Simulation summary

According to r2SCAN, NbMo3Co4Si4 in P1 has a volume per atom of 12 Å3/atom.

At the r2SCAN+rVV10 level, thallium(I) arsenate (Tl₃AsO₄) in P6₃ shows a volume per atom of 20 Å3/atom.

At the r2SCAN level, Ba7Sr in Fm-3m shows a volume per atom of 66 Å3/atom.

According to PBEsol, FeCo4Pd3 in I4/mmm has a volume per atom of 12 Å3/atom.

At the r2SCAN+rVV10 level, antiperovskite Mn3SnN in Pm-3m shows a volume per atom of 14 Å3/atom.

At the r2SCAN level, KHgF4 in I4/mcm shows a volume per atom of 17 Å3/atom.

According to r2SCAN+rVV10, LiSbS in P4/nmm has a volume per atom of 23 Å3/atom.

According to r2SCAN+rVV10, Al₂Te₅ in C2/c has a volume per atom of 34 Å3/atom.

According to PET-OMat-S (machine-learned potential), A15 Zr3Au in Pm-3n (+3% biaxial strain in the (111) plane) has a volume per atom of 22 Å3/atom. In experiments on unstrained Zr3Au (Pm-3n), the volume is 20.64 Å³/atom (diffraction).

According to r2SCAN, ordered W₀.₇₅Mo₀.₂₅ in Pmm2 has a volume per atom of 16 Å3/atom.

According to LDA, MgSe in Cmc21 has a volume per atom of 25 Å3/atom.

At the r2SCAN+D3(BJ) level, C₃₀H₁₈ in P2₁/c (under an applied pressure of 2 GPa) shows a volume per atom of 8 Å3/atom. Experiment gives C30H18 (P21/c) at ambient pressure a volume of 9.30 Å³/atom (100 K, diffraction).

According to r2SCAN+rVV10, AlGeSe in R3̄m has a volume per atom of 24 Å3/atom.

At the r2SCAN+rVV10 level, UScCl₆ in C2/m shows a volume per atom of 28 Å3/atom.

At the HSE06 level, Zn2Si in Fm-3m shows a volume per atom of 17 Å3/atom.

At the revPBE+D3 level, V₄Ag₁₁KO₁₆ in Pbca shows a volume per atom of 14 Å3/atom.

According to MACE-MPA-0 (machine-learned potential), Fe₃VZr₂ in R3̄m has a volume per atom of 15 Å3/atom.

According to r2SCAN, InZnAuHf in F4̄3m has a volume per atom of 19 Å3/atom.

According to r2SCAN, Al₃AgTi₂ in Cmmm ((010) in-plane biaxial strain of -0.75%) has a volume per atom of 16 Å3/atom.

According to PBEsol, Zr₂CN in P3m1 has a volume per atom of 12 Å3/atom.

According to PBE, C15 ZrMo2 in Fd-3m has a volume per atom of 18 Å3/atom. Experimentally, it has a volume of 18.20 Å³/atom (diffraction).

At the r2SCAN level, PuSrN₂ in R3̄m shows a volume per atom of 17 Å3/atom.

According to r2SCAN, Ga₃MgSc in Cmcm has a volume per atom of 18 Å3/atom.

At the r2SCAN level, ordered Cu₂Te₀.₅Se₂.₅ in Pmmn shows a volume per atom of 21 Å3/atom.